BaCu2Al (P63/mmc) by DFT (r2SCAN) (remark: metallic, and in good metals electrons carry most of the heat) → electronic heat conductivity λ_e at 300 K by the Wiedemann–Franz–Lorenz law 35 W/(m·K), Pugh's ductility index (B/G) 2.42, v_l 3.98 km s⁻¹, transverse speed of sound 2.06 km s⁻¹, average sound velocity 2.30 km s⁻¹, T_Debye 241 K, minimum lattice thermal conductivity 0.56 W/(m·K)
Y2SiO5 (P21/c) by hybrid DFT (HSE06) → theoretical E_g 6.52 eV; vs experiment: Y2SiO5 (C2/c): optical gap = 6.69 eV (8 K)
ordered Cd0.5Zn0.5S (P-4m2, no. 115), S vacancy by r2SCAN with HSE06 band edges (remark: further charges may be stable) → zero-phonon line energy E_ZPL for capture of a hole by the defect with charge +1 1.44 eV, relaxation energy for hole capture in charge state +1 1.35 eV, average phonon energy for hole capture in charge state +1 12 meV, lower bound on the electron–phonon coupling strength (Huang–Rhys S) for hole capture at defect charge +1 114.4, ΔE_b (classical, nonradiative hole capture, q = +1) 0.00 eV
InPd3Ba4 (Pmm2, no. 25) by DFT (r2SCAN) → formation energy -0.54 eV/atom
chalcopyrite zinc tin nitride, Sb on the Sn site by DD-RSH-CAM → (0/+) donor level above the valence band 1.25 eV, (0/+) donor level below the conduction band 0.00 eV
β-lead orthovanadate by DFT (r2SCAN) → modulus of rigidity (G) 23.0 GPa, E 59.6 GPa, Poisson's ratio (μ) 0.30, mass density 7.01 g/cc, K 47.0 GPa, universal anisotropy index (5G_V/G_R + K_V/K_R − 6) 1.2
V3Si0.5Sn0.5 (Pm-3n, no. 223), random substitutional alloy by DFT (r2SCAN) → formation energy -0.31 eV/atom
Sn2HgPb3S6 (C2/m, no. 12) by SevenNet-l3i5 (machine-learned potential) → lowest optical phonon frequency at Γ (imaginary shown as negative) 24.45 1/cm
Cu3PSe2S2 (Pmn2_1, no. 31) by DFT (r2SCAN) → mean Cu on-site force constant 68 N/m, mean P on-site force constant 233 N/m, mean Se on-site force constant 142 N/m, mean S on-site force constant 152 N/m
BiCuSr (P6_3/mmc, no. 194) by r2SCAN+SOC (remark: The undoped crystal's own electrons and holes change the coefficient by 10 μV/K or more up to 10¹⁹ per cm³ at 300 K, up to 10²⁰ at 600 K and up to 10²⁰ at 900 K, and the second set's often at heavier doping and lower temperature too. Those values, of which some even have their sign reversed, hang on the overlap, and on giving electrons and holes the same relaxation time. r2SCAN can close a real gap) → Seebeck tensor component S_aa at 300 K without doping -25 uV/K, Seebeck tensor component S_aa at 600 K without doping -18 uV/K, Seebeck tensor component S_aa at 900 K without doping -15 uV/K, intrinsic c-axis thermopower at 300 K -66 uV/K, intrinsic c-axis thermopower at 600 K -74 uV/K, intrinsic c-axis thermopower at 900 K -73 uV/K
IrCuK2H6 (P-3m1, no. 164) by hybrid DFT (HSE06) → formation energy -0.38 eV/atom
UGaF6 (Fm-3m, no. 225) by r2SCAN+U → E_hull 281 meV per atom, mass density 3.49 g/cc
In4Cu2Sr3 (C2/m, no. 12) by DFT (r2SCAN) → CIELAB lightness L* 82, CIELAB a* -1, b* 15, chroma C* 15
GaZn2MgSr (Imm2, no. 44) by DFT (r2SCAN) → (ρλ)_max (worst transport axis) 13.1 ×10⁻¹⁶ Ω m²
Rb2CsAsS4 (I-42m, no. 121) by r2SCAN+rVV10 → volume 35.3 Å3/atom
KNbB2O6 (Pmn21) by DFT (r2SCAN) → principal EFG component V_zz at the K site 1.31 ×10²¹ V/m², EFG asymmetry parameter η at the K site 0.05, K NQCC (absolute value) 1.91 MHz, highest K NQR frequency 0.953 MHz, principal EFG component V_zz at the Nb site -1.69 ×10²¹ V/m², EFG asymmetry parameter η at the Nb site 0.81